We ran r²SCAN + SOC on electrons in ZnIn2Se2S2 [P1] and found that its S (900 K, doping 1e+18 cm⁻³) is -427 μV/K, its S (900 K, doping 1e+19 cm⁻³) is -236 μV/K and its S (900 K, doping 1e+20 cm⁻³) is -89 μV/K.

As measured, SrGe2 (P-3m1) has a volume of 25.11 Å³/atom (diffraction). We ran r²SCAN on trigonal SrGe2 (strontium digermanide) [P-3m1] and found that its cell volume per atom is 25.4 Å3/atom.